{"formula": "ZrCuSi2", "sg": "P4/nmm", "case": "(100) surface, ending in ZrCuSi2 over ZrCuSi2", "xc": "r²SCAN", "average surface stress (fxx + fyy)/2 (positive in tension) [N/m]": 0.8}
{"formula": "orthorhombic SrLu₂O₄ (strontium lutetium oxide)", "sg": "Pnma", "xc": "r²SCAN", "electron effective mass along the b axis [m_0]": 0.46, "me*[001] [m_0]": 0.79, "effective electron mass in the a direction [m_0]": 1.2}
{"formula": "monoclinic Sm₂CoScO₆ (samarium cobalt scandium oxide)", "sg": "P2₁/c", "case": "point defect V_Co, at the defect's most favorable μ limit", "xc": "r2SCAN with HSE06 band edges", "remark": "further charges may be stable", "formation energy (EF = Eg/2) [eV]": 3.03}
{"formula": "orthorhombic HoNiC₂ (holmium nickel carbide)", "sg": "Amm2", "xc": "r²SCAN", "remark": "metallic, and in good metals electrons carry most of the heat", "Wiedemann–Franz electronic thermal conductivity at 300 K [W/m-K]": 10, "Pugh's ductility index (B/G)": 1.60, "longitudinal sound velocity [km s⁻¹]": 6.05, "transverse sound velocity [km s⁻¹]": 3.53, "average speed of sound [km s⁻¹]": 3.92, "ΘD [K]": 511, "minimum lattice thermal conductivity κ_min [W/m-K]": 1.4}
{"formula": "ScMgTi2N", "sg": "P4/mmm", "xc": "r²SCAN", "wavelength at the reflectance minimum [nm]": 460, "reflectance at the dip [%]": 44}
{"formula": "trigonal CsSrDyCl₆ (cesium strontium dysprosium chloride)", "sg": "P312", "xc": "r2SCAN+rVV10", "Dy–Cl nearest-neighbor distance [Å]": 2.64, "Sr–Cl nearest-neighbor distance [Å]": 2.88, "Cs–Cl nearest-neighbor distance [Å]": 3.43}
{"formula": "rhombohedral Mg₂Cd₃S₃Se₂", "sg": "R3m", "case": "ε_biax = +3% in the (0001) plane", "xc": "r²SCAN", "lowest zone-center optical phonon frequency (negative if imaginary) [cm⁻¹]": 29.06}
{"formula": "monoclinic CaSb₂S₄", "sg": "C2", "xc": "r2SCAN and r2SCAN+rVV10", "static εr": 31.1}
{"formula": "B1 YN", "xc": "HSE", "calculated minimum direct band gap [eV]": 1.56, "measured": "smallest direct gap = 1.45 eV (powder, optical absorption edge)"}
{"formula": "monoclinic ScGaInAlN₄", "sg": "Pm", "case": "superlattice, 1/1 stacking", "xc": "WC", "power reflection coefficient at 589 nm [%]": 21.61, "real refractive index (589 nm)": 2.730, "optical extinction coefficient at a wavelength of 589 nm": 0.130, "real refractive index (193 nm)": 2.022, "optical extinction coefficient at a wavelength of 193 nm": 1.691}
{"formula": "monoclinic Sc₆As₅Se", "sg": "C2/m", "case": "(010) face, film thickness 17.2 Å", "xc": "DFT-LDA", "remark": "doubtful: it includes the strain energy of another functional's geometry", "surface energy [J/m2]": 1.75}
{"formula": "Cd5Hg2STe6", "sg": "Cm", "case": "-1.2% biaxial strain in the (001) plane", "xc": "HSE", "maximum first-shell Te–neighbour separation r_max [Å]": 2.854, "strain perpendicular to the (001) plane [%]": 1.423}
{"formula": "jarosite-type NaV₃(SO₄)₂(OH)₆", "xc": "r2SCAN+U", "V 3d electron count per atom (filled states)": 3.1, "centroid of the occupied V 3d PDOS (E_VBM = 0) [eV]": -2.14, "H 1s electron count per atom (filled states)": 0.3, "centroid of the occupied H 1s PDOS (E_VBM = 0) [eV]": -7.36, "S 3p electron count per atom (filled states)": 1.2, "centroid of the occupied S 3p PDOS (E_VBM = 0) [eV]": -8.11}
{"formula": "L10 TiGa", "case": "(101) face, top layer TiGa, then TiGa", "xc": "r²SCAN", "average surface stress (fxx + fyy)/2 (positive in tension) [N/m]": 1.9}
{"formula": "triclinic RbCo₅Ti₅F₃₆ (rubidium cobalt titanium fluoride)", "sg": "P1̄", "xc": "r2SCAN+U", "volume [Å3/atom]": 19.7}
{"formula": "Zn2AuAlTe4", "sg": "I-42m", "xc": "r²SCAN", "G-modulus [GPa]": 23, "tensile modulus [GPa]": 60}
{"formula": "orthorhombic LaY₄S₆ (lanthanum yttrium sulfide)", "sg": "Cmcm", "xc": "r²SCAN", "unscreened Drude plasma energy [eV]": 3.28, "lowest unscreened intraband plasma energy over electric-field directions [eV]": 1.28, "ħω of the lowest plasmon [eV]": 2.12, "extent of the optically clear region above the plasmon energy [eV]": 0.00, "−ε1/ε2 at 633 nm": 0.51, "fraction of incident sunlight absorbed by an opaque specimen [%]": 54}
{"formula": "Rb3Pb2CeS6", "sg": "C2/m", "xc": "r2SCAN+rVV10", "volume [Å3/atom]": 28.8}
{"formula": "amorphous Ge₀.₀₆Si₀.₀₈As₀.₃₉Se₀.₄₇", "xc": "a learned potential", "mass density (ρ) [g/cm3]": 4.027, "atomic number density ρ0 [atoms/nm³]": 33.249, "average coordination": 2.679}
{"formula": "monoclinic C₅H₄Br₂OS₂", "sg": "C2/c", "case": "under an applied pressure of 2 GPa", "xc": "r2SCAN+D3(BJ)", "remark": "without LO-TO splitting", "ω_max(Γ) [cm⁻¹]": 3213}
{"formula": "rhombohedral SnAsSe₃", "sg": "R3m", "xc": "r2SCAN+rVV10", "ΔHf [eV/atom]": -0.23}
{"formula": "I4/mcm Mo5Si3(110) on Fm-3m BaF2(110)", "xc": "r2SCAN+rVV10 with HSE06 band edges", "remark": "this method failed a lab check: a barrier's change between two metals on one substrate", "n-type barrier height [eV]": 2.84, "p-type barrier height [eV]": 6.00}
{"formula": "Sn3O4", "sg": "Pbam", "xc": "r2SCAN+SOC", "remark": "The undoped crystal's own electrons and holes change the coefficient by 10 μV/K or more up to 10¹⁸ per cm³ at 900 K, and the second set's often at heavier doping and lower temperature too. Those values hang on the gap, and on giving electrons and holes the same relaxation time. r2SCAN usually makes a gap too narrow. HSE06 gives these bands a gap of 1.77 eV", "intrinsic Seebeck coefficient at 900 K with DOS scattering [μV/K]": -174}
{"formula": "monoclinic C₆H₁₀Cl₂N₄", "sg": "P2₁/c", "xc": "r2SCAN+SOC", "valence-band spin splitting Δv [meV]": 0.00, "VB spin-splitting coefficient α [eV Å]": 0.00, "magnitude of the conduction-band spin splitting [meV]": 0.00, "conduction band spin splitting parameter αc [eV Å]": 0.00}
{"formula": "orthorhombic YAsS", "sg": "Pnma", "xc": "r²SCAN", "yttrium electric field gradient (Vzz) [×10²¹ V/m²]": 1.72, "ηQ(Y)": 0.36, "arsenic electric field gradient (Vzz) [×10²¹ V/m²]": -29.8, "ηQ(As)": 0.21, "As quadrupolar coupling constant CQ (absolute value) [MHz]": 224, "highest pure quadrupole resonance frequency of arsenic [MHz]": 113}
{"formula": "trigonal TlCrTeO₆", "sg": "P3̄1c", "xc": "r²SCAN", "Cr-projected spin moment magnitude from a calculation with spin-orbit coupling [μ_B]": 2.35}
{"formula": "monoclinic Cu₂ZnSiSSe₃", "sg": "Cm", "case": "(010) face, film thickness 3.8 Å", "xc": "DFT-LDA", "calculated energy gap [eV]": 1.83}
{"formula": "Rh4AsP", "sg": "R-3m", "xc": "r²SCAN", "interband imaginary permittivity ε″ at 3 eV": 8.2, "interband imaginary permittivity ε″ at 5 eV": 11}
{"formula": "tetragonal Ag₂CuPbTe₄ (silver copper lead telluride)", "sg": "I4̄2m", "xc": "SevenNet-l3i5 (machine-learned potential)", "volume [Å3/atom]": 33.0}
{"formula": "trigonal CsLiTcBr₆ (cesium lithium technetium bromide)", "sg": "P312", "xc": "r2SCAN+rVV10", "Bader partial charge averaged over Cs sites [e]": 0.88, "Bader partial charge averaged over Li sites [e]": 0.91, "Bader partial charge averaged over Tc sites [e]": 1.45, "Bader partial charge averaged over Br sites [e]": -0.54}
{"formula": "monoclinic La₂Y₂Co intermetallic", "sg": "C2/m", "xc": "r²SCAN", "log-log slope of magnetic moment versus volume": 3.17, "bulk modulus under hydrostatic loading [GPa]": 30.6}
{"formula": "orthorhombic Tm₂Ni₂Al intermetallic", "sg": "Immm", "xc": "r²SCAN", "lightness in the CIE L*a*b* color space": 79, "a*": 1, "b* coordinate in CIELAB colour space": 3, "colour coordinate C* (CIELAB)": 3}